First-principles data

thortveitite-type In2Ge2O7; HSE06 hybrid DFT; calculated E_g (direct) 3.86 eV; calculated E_g^SOC 3.86 eV [expt.: band gap = 4.43 eV]
C22H24O16Pr2 (P-1, No. 2); r²SCAN+rVV10 (remark: 4f levels left out); calculated E_g (direct) 3.85 eV
LiTa(BO3)2 (R-3, No. 148); HSE06 hybrid DFT; calculated E_g (direct) 5.85 eV; density ρ 5.07 g/cm3; formation energy ΔE_cp relative to the most competing phases 70 meV per atom
AcRuO4Br (C2/m, No. 12); HSE06 hybrid DFT; calculated E_g (direct) 2.12 eV
NiWO4 (P21/c, No. 14); HSE06 hybrid DFT; calculated E_g (direct) 1.77 eV [expt.: NiWO4 (P2/c): smallest direct gap = 3.0 eV (nanostructure, UV-Vis-NIR absorbance)]
Rb3AgHg2Cl8 (P-3m1, No. 164); HSE06 hybrid DFT; calculated E_g (direct) 2.64 eV; calculated E_g^SOC 2.58 eV; calculated direct band gap with SOC 2.58 eV
Cu3MnS4 (P-43m, No. 215); HSE06 hybrid DFT; calculated E_g (direct) 0.82 eV
HgNb2O6 (Pbcn); HSE06 hybrid DFT; calculated E_g (direct) 4.35 eV